DFT results

Q: What does DFT (PBEsol) give for hexagonal AgCuGa$_{2}$O$_{4}$ (P-6m2)?
A: The lowest optical phonon at the zone centre (negative if imaginary) is 44.87 cm⁻¹.

Task: estimate the HSE06+D3(BJ) result for rhombohedral CaO$_{6}$S$_{2}$ (R3).
Answer: lowest optical phonon at the zone centre (negative if imaginary) 97.70 cm⁻¹

Q: What does DFT (PBEsol) give for tetragonal MoNb$_{2}$Ni (P4/mmm)?
A: The lowest optical phonon at the zone centre (negative if imaginary) is 123.9 cm⁻¹.

Q: What does DFT (PBEsol) give for MgCuAl (Imma) (at 5 GPa)?
A: The lowest optical phonon at the zone centre (negative if imaginary) is 102.1 cm⁻¹.

Q: What does r2SCAN meta-GGA give for triclinic Bi$_{2}$O$_{8}$Sb$_{4}$Se (P-1) (cell parameters taken from Bi$_{2}$Sb$_{4}$O$_{8}$S)?
A: The lowest optical phonon at the zone centre (negative if imaginary) is 49.85 cm⁻¹.

Q: What does r2SCAN meta-GGA give for trigonal BiKS$_{2}$ (P-3m1)?
A: The lowest optical phonon at the zone centre (negative if imaginary) is 53.68 cm⁻¹, the mean electronic relative permittivity is 6.915, the long-wavelength refractive index (mean over directions) is 2.630 and the birefringence (extraordinary less ordinary index) is -0.764.

Q: What does DFT (PBEsol) give for monoclinic MoO$_{2}$Rb$_{2}$S$_{2}$ (C2/c)?
A: The lowest optical phonon at the zone centre (negative if imaginary) is 31.93 cm⁻¹.

Task: estimate the r2SCAN meta-GGA result for rhombohedral ordered In$_{0.5}$Al$_{0.5}$P (R3m) (ε$_{biax}$ = +2% in the (11-20) plane).
Answer: lowest optical phonon at the zone centre (negative if imaginary) 50.72 cm⁻¹, mean electronic relative permittivity 8.467 and long-wavelength refractive index (mean over directions) 2.910
Measurements on In0.5Al0.5P (alloy, F-43m) find a refractive index of 2.9251 (film, at 1735.21 nm, spectroscopic ellipsometry at 1.735 µm).